When ordered ZnTe₀.₇₅S₀.₂₅ in P1 is calculated with DFT (PBEsol), the volume is 25.5 Å³ per atom.
We ran DFT (PBEsol) on ordered Zn₀.₂₅Hg₀.₇₅Te in P4̄3m and found that its volume is 32.9 Å³ per atom.
When Ga1 Ir1 Zn1 in Fdd2 is calculated with DFT (PBEsol), the volume is 13.8 Å³ per atom.
When 24R-SiC in R3m (at 16 GPa) is calculated with DFT (PBE), the volume is 9.8 Å³ per atom. When SiC (24-layer polytype, R3m) at ambient pressure is measured, the volume is 10.37 Å³/atom (diffraction).